| formula | symmetry | system | functional | remark | highest zone-center phonon [cm⁻¹] | expt. |
|---|---|---|---|---|---|---|
| AgSrSeF | P4/nmm | - | DFT (r2SCAN) | without LO-TO splitting | 288 | - |
| Cr3IrN | Pm-3m | - | DFT (r2SCAN) | without LO-TO splitting | 651 | - |
| BeNa6O4 | P63mc | - | DFT (r2SCAN) | without LO-TO splitting | 656 | - |
| C3H5ClN2S | P21/c | - | MACE-MPA-0+D3(BJ) (machine-learned potential) | doubtful: it relaxed to a cell whose proportions differ from the given one's by over 8%; without LO-TO splitting | 3243 | - |
| CoIr7 | Fm-3m | - | SevenNet-l3i5 (machine-learned potential) | without LO-TO splitting | 187 | - |
| Ac2CN2S2 | C2/m | - | DFT (r2SCAN) | without LO-TO splitting | 2016 | - |
| Mo3HfN4 | I4/mmm | - | DFT (PBEsol) | without LO-TO splitting | 593 | - |
| V2Ca2O7 | P-1 | +3% uniaxial strain parallel to [010] | DFT (PBEsol) | without LO-TO splitting | 909 | - |
| AlCuGeS4 | I-4 | - | DFT (r2SCAN) | without LO-TO splitting | 444 | - |
| CdAg2GeSeTe3 | Cm | - | DFT (r2SCAN) | without LO-TO splitting | 239 | - |
| V2MgS6 | C2/m | - | DFT (r2SCAN) | without LO-TO splitting | 544 | - |
| Ti4AgLaBa2O12 | Amm2 | - | r²SCANh | without LO-TO splitting | 834 | - |
| antiperovskite Sr3SnO | Pm-3m | - | PET-OMAD-S (machine-learned potential) | without LO-TO splitting | 243 | - |
| Zn2PdY3 | P4/mmm | - | PET-OMat-S (machine-learned potential) | without LO-TO splitting | 163 | - |
| Ga3La2Y | P4/mmm | - | DFT (LDA) | without LO-TO splitting | 158 | - |
| SnO2 | P1 | - | DFT (PBEsol) | without LO-TO splitting | 839 | SnO2 (rutile (cassiterite), P42/mnm): highest zone-centre phonon 773 cm⁻¹ (Raman) |
| Ruddlesden-Popper Sr2TiO4 | I4/mmm | - | DFT (r2SCAN) | without LO-TO splitting | 564 | highest zone-centre phonon 578 cm⁻¹ (powder, Raman) |
| LaTeO | I4/mmm | - | DFT (PBEsol) | without LO-TO splitting | 396 | - |
| KAlB4H16 | Fddd | - | DFT (r2SCAN) | without LO-TO splitting | 2585 | - |
| TaScMg2O6 | R3 | - | DFT (r2SCAN) | without LO-TO splitting | 790 | - |
| ZnRh5 | P4/mmm | +0.8% biaxial strain parallel to (001) | DFT (PBEsol) | without LO-TO splitting | 243 | - |
| HfZr5Al3N3 | Cm | on the lattice of HfZr5Ga3N3 | DFT (PBEsol) | without LO-TO splitting | 549 | - |
| Cu2Ga2GeO6 | C2/m | at 9 GPa | DFT (r2SCAN) | without LO-TO splitting | 766 | - |
| NiRh2F12 | P-1 | - | r²SCAN+U+rVV10 | without LO-TO splitting | 715 | - |